Formula & Space group & Case & Functional & Result & observed \\
\hline
Ag$_{5}$Te$_{2}$Se$_{2}$ & C2/m & - & r²SCAN+rVV10 & states at Fermi level with spin-orbit coupling 0.30 per eV per atom & - \\
anti-Th3P4-type La$_{4}$Sb$_{3}$ & - & - & r²SCAN+rVV10 & shear modulus 30.0 GPa; Young's modulus 77.2 GPa; Poisson ratio 0.29; density 6.75 g/cm³; hydrostatic bulk modulus 60.0 GPa; universal anisotropy index 0.31 & - \\
AgZnAl2 & R-3m & - & r2SCAN meta-GGA & plasma energy 7.5 eV; root mean square Fermi speed 1.15 ×10⁶ m/s; states of both spins at Fermi level 0.26 per eV per atom; electron phonon coupling lambda 0.40; transport electron phonon coupling 0.40; phonon energy below which half of the transport coupling lies 15 meV & - \\
RbKN$_{4}$ & C2/m & - & r²SCAN+SOC & density of states within about 0.2 eV of the Fermi level 0.579 states/eV per atom & - \\
Sb$_{2}$SSe$_{2}$ & R3m & 2D form, 3 layers & HSE03 & calculated smallest direct gap 0.324 eV & Sb2SSe2 (alloy, Pnma): band gap 1.25 eV (nanostructure, optical absorption) \\
HfZrS$_{2}$Se$_{2}$ & C2/m & 2D form, 2 layers & rVV10 & surface ionization energy 6.00 eV & - \\
ZnBi2F8 & C2/m & (010) surface, 3.7 Å film & HSE06 hybrid DFT & calculated band gap 5.51 eV & - \\
LuGaO3 & P63/mmc & - & r2SCAN meta-GGA & electron Frohlich coupling 1.79; electron polaron binding 111 meV; electron polaron mass 0.48 m_e; hole Frohlich coupling 3.43; hole polaron binding 220 meV; hole polaron mass 2.8 m_e & - \\
NbMnCo & Imma & - & r2SCAN meta-GGA & unscreened plasma energy of free electrons 3.31 eV; least unscreened plasma energy over polarisations 3.23 eV; lowest plasmon 9.47 eV; sunlight absorbed by an opaque piece 38 %; daylight through a 10 nm film 13 %; width of hyperbolic range 0.00 eV & - \\
Li$_{6}$Rh$_{2}$O$_{7}$ & P$\bar{1}$ & - & r2SCAN meta-GGA & electron density of states mass 7.7 m_e; effective density of conduction states at 300 K 5.4e+20 per cm³; distance to the next conduction band of its spin 0.06 eV; distance to the conduction bottom of the other spin 1.44 eV; hole mass 2.8 m_e; hole density of states mass 2.1 m_e & - \\
CsPu(SO4)2 & P-1 & - & r2SCAN meta-GGA & magnetisation 0.28 T & - \\
Sc$_{4}$Ir$_{3}$In & P4/mmm & - & r2SCAN meta-GGA & nearest neighbours (Sc–Ir) 2.80 Å; nearest neighbours (Sc–In) 2.91 Å & - \\